BaCl2 (P-62m)
functional: r2SCAN
E_f: -2.94 eV/atom
expt.: BaCl2 (Pnma): formation enthalpy -858.5 kJ/mol, or -2.966 eV/atom (298 K, experimental value from the JANAF tables)

SrCaPb (#216)
functional: r2SCAN
E_f: -0.69 eV/atom

BaBiO₂I (#63)
functional: vdW-DF3-opt2
E_f: -1.98 eV/atom

TiNbMoB2 (Pmc21)
functional: r2SCAN
E_f: -0.75 eV/atom

HfZrBSi (#123)
functional: MACE-MPA-0 (machine-learned potential)
E_f: -0.37 eV/atom

Co2V2O7 (C2/m)
functional: r²SCAN+U
E_f: -1.82 eV/atom

Ba₅Sb₂O₉Cl₂ (#166)
functional: r2SCAN
E_f: -2.54 eV/atom

GaAl₂As₂Sb (#119)
functional: PET-OMat-S (machine-learned potential)
E_f: -0.29 eV/atom

Cd₃Se₂Br₂ (#115)
functional: r²SCAN+rVV10
E_f: -0.82 eV/atom

CoTe₂ (#166)
functional: r²SCAN+rVV10
E_f: -0.16 eV/atom
expt.: CoTe2 (Pnnm): formation enthalpy -19.5 kcal/mol (measured at 603-723 K, corrected to 298 K with estimated heat capacity change, emf cell)

TiO(SO₄) (#85)
functional: r²SCAN+D4
E_f: -2.23 eV/atom
expt.: TiO(SO4) (phase not stated): formation enthalpy -2.4238 eV/atom (298 K)

AlPS₄ (#112)
functional: r²SCAN+D4
E_f: -0.69 eV/atom

Hf₂ZrZnN (#63)
functional: r²SCAN+rVV10
E_f: -1.02 eV/atom

Bi2BrCl5 (P1)
functional: PBE
E_f: -1.00 eV/atom

LiTi2H5 (P3m1)
functional: PBE
E_f: -0.40 eV/atom

LiSc2Ru (Fm-3m)
functional: r²SCAN+rVV10
E_f: -0.33 eV/atom

half-Heusler ZrCoSb
functional: PBEsol
E_f: -0.82 eV/atom

NiBe3 (P63/mmc), no spin
functional: r2SCAN
E_f: -0.28 eV/atom

InGaPAs (#160)
functional: PBEsol
E_f: -0.26 eV/atom

Rb₂ZnGeTe₄ (#5)
functional: r2SCAN
E_f: -0.71 eV/atom

CsGeBr₂Cl (#8)
functional: rev-vdW-DF2
E_f: -1.28 eV/atom

TlVO₂F₂ (#4)
functional: r2SCAN
E_f: -2.46 eV/atom

AgI₂ (#166)
functional: r²SCAN+rVV10
E_f: -0.10 eV/atom

CsN₅ (#44), treated as non-magnetic
functional: r²SCAN+rVV10
E_f: -0.05 eV/atom

Ni₃In₂ (#194)
functional: r2SCAN
E_f: -0.15 eV/atom

NaGd₃N₂F₄ (#164)
functional: PBE
E_f: -2.68 eV/atom

Zn(IO₃)(OH) (#9)
functional: r²SCAN+rVV10
E_f: -0.85 eV/atom

CuThON (#160)
functional: r²SCAN+rVV10
E_f: -1.87 eV/atom

GaSiP3 (Pnma)
functional: r2SCAN
E_f: -0.23 eV/atom

Rb4RaU3O12 (Amm2), no spin
functional: r²SCAN+rVV10
E_f: -3.00 eV/atom

NaTiNBr (#160)
functional: PBEsol
E_f: -1.11 eV/atom

Tm₃AuN (#221)
functional: r2SCAN
E_f: -1.19 eV/atom